Task: estimate the DFT-PBEsol result for Ti3BPb (Pm-3m) (remark: without LO-TO splitting).
Answer: highest zone-center phonon 667 cm-1

Task: estimate the linear response in r2SCAN result for La3Ga (Pm-3m).
Answer: electron-phonon coupling λ 3.86

Task: estimate the r2SCAN+U result for ZnCoF6 (R-3) (element: Li).
Answer: mean voltage of filling it with Li 6.02 V and capacity on filling it with Li 109 mAh/g

Q: What does DFT-PBE give for Ni2GaAl2 (P-3m1)?
A: The formation energy is -0.54 eV/atom.

Task: estimate the DFT-r2SCAN result for the (010) surface of TiGeO4 (Cmmm) (12.9 Å film).
Answer: surface electron affinity 6.42 eV

Task: estimate the DFT-r2SCAN result for NaAgF3 (Pnma).
Answer: largest atomic moment 0.51 μB, magnetisation 0.00 T and lead of parallel spins over the best other order -43 meV per magnetic atom

Task: estimate the DFT-r2SCAN result for ilmenite NiTiO3.
Answer: volume 10.0 Å³/atom
Experiment gives it a volume of 10.08 Å³/atom (diffraction).

Task: estimate the DFT-r2SCAN result for hcp Cd (P63/mmc) (at 4 GPa).
Answer: volume 20.2 Å³/atom
In experiments on Cd (P63/mmc) at ambient pressure, the volume is 21.59 Å³/atom (diffraction).

Q: What does PBEsol, Reuss's bound at 300 K give for MgS2 (Pa-3)?
A: The Reuss bulk modulus at 300 K by PBEsol is 62.4 GPa.

Task: estimate the DFT-r2SCAN result for BaZnIn3 (I4mm).
Answer: resistivity at 300 K 19.8 μΩ cm

Q: What does PBEsol with the coupling to phonons give for Th2SnPo (R-3m)?
A: The Sommerfeld coefficient γ is 9.29 mJ/(mol K²).

Task: estimate the DFT-PBEsol result for defect chalcopyrite ZnGa2Se4 (+1% biaxial strain in the (001) plane).
Answer: hole mass (harmonic mean over directions) 0.274 m_e, energy relative to the unstrained cell 0.726 meV/atom and mean in-plane stress, positive in tension 0.581 GPa

Q: What does r2SCAN+U give for MnCr2O7 (R-3)?
A: The density is 2.71 g/cm³.

Task: estimate the DFT-r2SCAN result for MnNiAl2 (I4/mmm).
Answer: volume 12.7 Å³/atom

Task: estimate the r2SCAN+rVV10 result for K2MgSnI6 (R3).
Answer: density 4.02 g/cm³, energy above competing phases 51 meV/atom and cohesive energy 2.74 eV/atom

Q: What does r2SCAN+U+rVV10 give for Cs2CoBr4 (Pnma)?
A: The magnetic moment is 0.00 μB/atom.

Task: estimate the r2SCAN+U result for Mn4NF5 (P-1).
Answer: formation energy -2.17 eV/atom

Q: What does DFT-PBEsol give for the (11-20) surface of ordered Ta0.5Nb0.5N (P-6m2) (5.9 Å film)?
A: The mean distance to the nearest neighbour is 2.059 Å, the distance between the film's outermost nuclei is 4.363 Å and the shortest distance between two atoms is 1.995 Å.

Task: estimate the DFT-r2SCAN result for RbNaHfF6 (F-43m).
Answer: centre of the filled Rb p states -6.45 eV

Task: estimate the DFT-HSE06 result for RbBaSb (P63/mmc).
Answer: theoretical least direct gap 1.14 eV

Q: What does optB86b-vdW give for tetragonal GeO2 (+1.5% biaxial strain in the (001) plane)?
A: The volume is 9.7 Å³/atom.
When unstrained GeO2 (P42/mnm) is measured, the volume is 9.22 Å³/atom (diffraction).

Task: estimate the DFT-r2SCAN result for K2C3O7 (P21).
Answer: density 2.09 g/cm³ and cohesive energy 5.35 eV/atom

Q: What does PET-OMat-S (machine-learned potential) give for rock-salt YS (+2% uniaxial strain along [110], other dimensions held)?
A: The lowest optical phonon at the zone centre (negative if imaginary) is 265.8 cm⁻¹.

Task: estimate the DFT-PBEsol result for α-CaF2 (+1.5% uniaxial strain along [001]).
Answer: energy relative to the unstrained cell 1.066 meV/atom and uniaxial stress, positive in tension 2.131 GPa